Calculations on CaMn₂O₄ marokite with r²SCAN+U yield a S_vib(50 K) of 4.9 J/(mol K), a S_vib(100 K) of 24.5 J/(mol K), a S_vib(200 K) of 77.7 J/(mol K), a S_vib(298 K) of 126.0 J/(mol K), a S_vib(600 K) of 231.7 J/(mol K) and a S_vib(1000 K) of 316.4 J/(mol K).
Calculations on hexagonal terbium(III) hydroxide (Tb(OH)3) with r2SCAN yield a S_vib(50 K) of 7.0 J/(mol K), a S_vib(100 K) of 24.5 J/(mol K), a S_vib(200 K) of 67.9 J/(mol K), a S_vib(298 K) of 106.4 J/(mol K), a S_vib(600 K) of 193.9 J/(mol K) and a S_vib(1000 K) of 266.7 J/(mol K). Experimentally, it has a standard entropy of 128.4 J/(mol K) (298.15 K, low-temperature calorimetry).
With r²SCAN+rVV10, we obtain for CsAgPSe₃ in #14 a S_vib(50 K) of 57.0 J/(mol K), a S_vib(100 K) of 119.4 J/(mol K), a S_vib(200 K) of 201.6 J/(mol K), a S_vib(298 K) of 255.6 J/(mol K), a S_vib(600 K) of 356.4 J/(mol K) and a S_vib(1000 K) of 432.0 J/(mol K).
Calculations on Ga2V4O9 in C2/c with r²SCAN+U yield a S_vib(50 K) of 8 J/(mol K), a S_vib(100 K) of 39 J/(mol K), a S_vib(200 K) of 141 J/(mol K), a S_vib(298 K) of 240 J/(mol K), a S_vib(600 K) of 464 J/(mol K) and a S_vib(1000 K) of 645 J/(mol K).
With r2SCAN, we obtain for uranyl oxide (UO3) in #19 a S_vib(50 K) of 7.6 J/(mol K), a S_vib(100 K) of 25.6 J/(mol K), a S_vib(200 K) of 61.6 J/(mol K), a S_vib(298 K) of 90.4 J/(mol K), a S_vib(600 K) of 151.2 J/(mol K) and a S_vib(1000 K) of 200.0 J/(mol K). Experimentally, UO3 (γ, orthorhombic, Fddd) has a standard entropy of 96.11 J/(mol K) (298 K).
With r²SCAN+U, we obtain for Tb₂Co(SO₄)₂(TeO₃)₂ in #2 a S_vib(50 K) of 38 J/(mol K), a S_vib(100 K) of 124 J/(mol K), a S_vib(200 K) of 290 J/(mol K), a S_vib(298 K) of 424 J/(mol K), a S_vib(600 K) of 718 J/(mol K) and a S_vib(1000 K) of 966 J/(mol K).
With r2SCAN, we obtain for Tc₅Si₃ in #140 a S_vib(50 K) of 13.6 J/(mol K), a S_vib(100 K) of 60.0 J/(mol K), a S_vib(200 K) of 148.8 J/(mol K), a S_vib(298 K) of 216.0 J/(mol K), a S_vib(600 K) of 346.4 J/(mol K) and a S_vib(1000 K) of 446.4 J/(mol K).
Calculations on RbMg(CO3)F in P-62m with r2SCAN yield a S_vib(50 K) of 18.9 J/(mol K), a S_vib(100 K) of 54.6 J/(mol K), a S_vib(200 K) of 114.8 J/(mol K), a S_vib(298 K) of 160.3 J/(mol K), a S_vib(600 K) of 256.2 J/(mol K) and a S_vib(1000 K) of 337.4 J/(mol K).
With r2SCAN, we obtain for SmPd₂Al₃ in #191 a S_vib(50 K) of 18.6 J/(mol K), a S_vib(100 K) of 63.6 J/(mol K), a S_vib(200 K) of 139.8 J/(mol K), a S_vib(298 K) of 193.2 J/(mol K), a S_vib(600 K) of 293.4 J/(mol K) and a S_vib(1000 K) of 368.4 J/(mol K).
Calculations on Ni₂SeS in #35 with r2SCAN yield a S_vib(50 K) of 14.8 J/(mol K), a S_vib(100 K) of 42.8 J/(mol K), a S_vib(200 K) of 92.0 J/(mol K), a S_vib(298 K) of 126.8 J/(mol K), a S_vib(600 K) of 193.2 J/(mol K) and a S_vib(1000 K) of 243.6 J/(mol K).
Calculations on Y2VO5 in C2/c with r²SCAN+U yield a S_vib(50 K) of 10.4 J/(mol K), a S_vib(100 K) of 40.8 J/(mol K), a S_vib(200 K) of 108.0 J/(mol K), a S_vib(298 K) of 164.8 J/(mol K), a S_vib(600 K) of 285.6 J/(mol K) and a S_vib(1000 K) of 383.2 J/(mol K).
With r2SCAN, we obtain for SrCuTeO6 in P312 a S_vib(50 K) of 13.5 J/(mol K), a S_vib(100 K) of 46.8 J/(mol K), a S_vib(200 K) of 116.1 J/(mol K), a S_vib(298 K) of 176.4 J/(mol K), a S_vib(600 K) of 310.5 J/(mol K) and a S_vib(1000 K) of 419.4 J/(mol K).
Calculations on manganese(IV) oxide (MnO2) in #87 with r²SCAN+U yield a S_vib(50 K) of 0.9 J/(mol K), a S_vib(100 K) of 5.7 J/(mol K), a S_vib(200 K) of 21.6 J/(mol K), a S_vib(298 K) of 38.7 J/(mol K), a S_vib(600 K) of 81.0 J/(mol K) and a S_vib(1000 K) of 116.7 J/(mol K). When MnO2 (pyrolusite, β, P42/mnm) is measured, the standard entropy is 53.05 J/(mol K).
Calculations on magnesium disulfate (MgS2O7) in #2 with r2SCAN yield a S_vib(50 K) of 13 J/(mol K), a S_vib(100 K) of 44 J/(mol K), a S_vib(200 K) of 106 J/(mol K), a S_vib(298 K) of 161 J/(mol K), a S_vib(600 K) of 290 J/(mol K) and a S_vib(1000 K) of 403 J/(mol K).
Calculations on neodymium orthotantalate (NdTaO4) in #15 with r2SCAN yield a S_vib(50 K) of 9.0 J/(mol K), a S_vib(100 K) of 33.0 J/(mol K), a S_vib(200 K) of 82.8 J/(mol K), a S_vib(298 K) of 124.2 J/(mol K), a S_vib(600 K) of 214.2 J/(mol K) and a S_vib(1000 K) of 286.8 J/(mol K).
With r2SCAN, we obtain for Sr6Ga2RuO12 in C2/m a S_vib(50 K) of 34 J/(mol K), a S_vib(100 K) of 134 J/(mol K), a S_vib(200 K) of 338 J/(mol K), a S_vib(298 K) of 500 J/(mol K), a S_vib(600 K) of 830 J/(mol K) and a S_vib(1000 K) of 1088 J/(mol K).
Calculations on CaHf(BO₃)₂ in #148 with r2SCAN yield a S_vib(50 K) of 9 J/(mol K), a S_vib(100 K) of 38 J/(mol K), a S_vib(200 K) of 103 J/(mol K), a S_vib(298 K) of 160 J/(mol K), a S_vib(600 K) of 291 J/(mol K) and a S_vib(1000 K) of 405 J/(mol K).
Calculations on CsGa₃S₅ in #14 with r²SCAN+rVV10 yield a S_vib(50 K) of 43.2 J/(mol K), a S_vib(100 K) of 108.9 J/(mol K), a S_vib(200 K) of 215.1 J/(mol K), a S_vib(298 K) of 291.6 J/(mol K), a S_vib(600 K) of 440.1 J/(mol K) and a S_vib(1000 K) of 552.6 J/(mol K).
With r²SCAN+rVV10, we obtain for AgIn5Se4S4 in P-42m a S_vib(50 K) of 97 J/(mol K), a S_vib(100 K) of 218 J/(mol K), a S_vib(200 K) of 406 J/(mol K), a S_vib(298 K) of 532 J/(mol K), a S_vib(600 K) of 769 J/(mol K) and a S_vib(1000 K) of 945 J/(mol K).
Calculations on tiemannite (mercuric selenide) (HgSe) with r²SCAN+rVV10 yield a S_vib(50 K) of 31.0 J/(mol K), a S_vib(100 K) of 54.4 J/(mol K), a S_vib(200 K) of 85.0 J/(mol K), a S_vib(298 K) of 104.2 J/(mol K), a S_vib(600 K) of 138.4 J/(mol K) and a S_vib(1000 K) of 163.8 J/(mol K). As measured, HgSe (F-43m) has a standard entropy of 94.4 J/(mol K) (α, 298.15 K, second-law evaluation, gas flow vapour pressure).
With r²SCAN+rVV10, we obtain for Na6SnCl8 in Fm-3m a S_vib(50 K) of 64 J/(mol K), a S_vib(100 K) of 202 J/(mol K), a S_vib(200 K) of 417 J/(mol K), a S_vib(298 K) of 558 J/(mol K), a S_vib(600 K) of 813 J/(mol K) and a S_vib(1000 K) of 1004 J/(mol K).
Calculations on CoWO₃F₂ in #63 with r²SCAN+U yield a S_vib(50 K) of 13.3 J/(mol K), a S_vib(100 K) of 43.4 J/(mol K), a S_vib(200 K) of 106.4 J/(mol K), a S_vib(298 K) of 156.1 J/(mol K), a S_vib(600 K) of 261.1 J/(mol K) and a S_vib(1000 K) of 345.8 J/(mol K).
With r²SCAN+U, we obtain for BiNiO3 in P-1 a S_vib(50 K) of 9.0 J/(mol K), a S_vib(100 K) of 29.5 J/(mol K), a S_vib(200 K) of 73.0 J/(mol K), a S_vib(298 K) of 110.5 J/(mol K), a S_vib(600 K) of 188.0 J/(mol K) and a S_vib(1000 K) of 249.5 J/(mol K).
With r2SCAN, we obtain for YMnS₃ in #62 a S_vib(50 K) of 12.5 J/(mol K), a S_vib(100 K) of 44.0 J/(mol K), a S_vib(200 K) of 104.0 J/(mol K), a S_vib(298 K) of 148.0 J/(mol K), a S_vib(600 K) of 231.0 J/(mol K) and a S_vib(1000 K) of 294.0 J/(mol K).